Simulation summary

* MgTi2Cr (P4/mmm), on the lattice of MgTi2Mo: GGA-PBEsol lowest zone-center optical phonon frequency (negative if imaginary) 108.2 cm⁻¹
* SrCu₂O₃ (Cmmm): r2SCAN meta-GGA magnetic moment 0.0 μB/atom
* Ca₄MgNi₃Si₈O₂₄ (C2): r²SCAN+U single-crystal elastic constant C11 221 GPa, single-crystal elastic constant C12 85.3 GPa, single-crystal elastic constant C13 68.5 GPa, single-crystal elastic constant C22 187 GPa, single-crystal elastic constant C23 69.9 GPa, single-crystal elastic constant C33 284 GPa
* HfZrC (C2/m): r2SCAN meta-GGA single-crystal elastic constant C46 14.2 GPa
* sodium deposited on diamond(001): r2SCAN meta-GGA specific interfacial energy 4.44 J/m2
* CaAl4O7 (C2/c), holes: HSE06 + SOC thermoelectric power (TEP) at 300 K with doping of 1e+18 per cubic centimetre 672 μV/K, thermoelectric power (TEP) at 300 K with doping of 1e+19 per cubic centimetre 474 μV/K, thermoelectric power (TEP) at 300 K with doping of 1e+20 per cubic centimetre 276 μV/K, thermoelectric power (TEP) at 300 K with doping of 1e+21 per cubic centimetre 75 μV/K
* AgAuSe₂ (C2/m): r2SCAN meta-GGA rigidity modulus 11.4 GPa, elastic modulus 30.8 GPa, Poisson ratio 0.35, crystallographic density Dx 8.28 g/cm³, bulk modulus B 26.8 GPa, elastic anisotropy (universal index) 8.8
* Ni₆SnSb (P6̄m2), 1 + 1 superlattice: GGA-PBEsol formation energy from the elements -0.2 eV/atom
* B-type Y₂O₃: r2SCAN meta-GGA B0 154 GPa [observed: bulk modulus 159 GPa (powder, pressure-volume equation of state)]
* CsRb₂Ge₂Br₇ (C2/m): r²SCAN+rVV10 energy above the hull (EAH) 15 meV per atom, cohesive energy (E_coh) 3.08 eV/atom, crystallographic density Dx 3.98 g/cm³
* KLiInBr₃ (P2₁/m): r²SCAN+rVV10 minimum lithium–bromine bond distance d_min 2.47 Å, minimum indium–bromine bond distance d_min 2.93 Å, minimum potassium–bromine bond distance d_min 3.23 Å
* Zr2RuN3 (P-3m1), on the lattice of Zr2NbN3: GGA-PBEsol electronic DOS in a window of about ±0.2 eV centered on the Fermi energy 0.367 states/eV per atom, directionally averaged bare plasma frequency 4.818 eV, in-plane Drude plasma frequency 4.632 eV, c-axis unscreened plasma energy 5.170 eV, directionally averaged resistivity–mean free path product 12.19 10⁻¹⁶ Ω m², bulk resistivity × MFP, basal plane 13.54 10⁻¹⁶ Ω m²
* KAgGa2S4 (I-42m): GGA-PBEsol formation energy from the elements -0.7 eV/atom
* SrRhGe₃ (I4mm), at 2.5 GPa: SevenNet-0 (machine-learned potential) (remark: without LO-TO splitting) highest Γ-point phonon frequency 218 cm⁻¹
* K2RhF6 (P-3m1): r²SCAN and HSE06 static relative permittivity 6
* Ba₂CaBi₂ (Cmc2₁), interstitial Ca, in the growth that favours it most: r²SCAN+rVV10 with HSE06 band edges (remark: further charges may be stable) E_form at the VBM (q = +2) -1.36 eV, E_form at the VBM (q = +1) -0.09 eV, E_form at the VBM (q = 0) 1.26 eV
* half-Heusler ScNiSb (F4̄3m), (100) slab, outermost layer a half layer of Ni, subsurface ScSb, from the bulk band edges: r2SCAN meta-GGA surface electron affinity 3.4 eV
* MgAgAs-type TiPtGe, +3% biaxial strain in the (110) plane: GGA-PBEsol strain-induced change in total energy 24.04 meV per atom, average in-plane stress (tensile positive) 7.341 GPa
* LaYSn (I4/mmm): r2SCAN meta-GGA ε′(633 nm) -0.12, ε2 at 633 nm 17
* Tl₂Te (P3̄m1): r²SCAN+rVV10 crystallographic density Dx 8.60 g/cm³, decomposition energy ΔEd (compound minus competing phases) 27 meV per atom, cohesive energy (E_coh) 2.72 eV/atom [observed: Tl2Te (C2/c): cohesive energy 2.22 eV per atom (heats of formation)]
* PbMg₃Se₂Te₂ (Amm2): DD-RSH-CAM calculated energy band gap 2.6 eV
* MnSnS₄ (P2/m), +4.5% shear strain between [010] and [001]: MS-PBEl electronic DOS in a window of about ±0.2 eV centered on the Fermi energy 0.052 states/eV per atom, spin polarization around the Fermi energy 24.27 %, highest spin moment of any atom 3.092 μB
* WMo₃N₄ (P6₃mc), no spin: r2SCAN meta-GGA formation energy from the elements -0.5 eV/atom
* Na(O₂)F₂ (P1̄): r²SCAN+rVV10 me* (6° from [101̄]) 1.1 mₑ, effective mass of electrons (6° from the normal to the a–c plane) 12 mₑ, electron effective mass in a direction tilted 32 degrees from the a axis 27 mₑ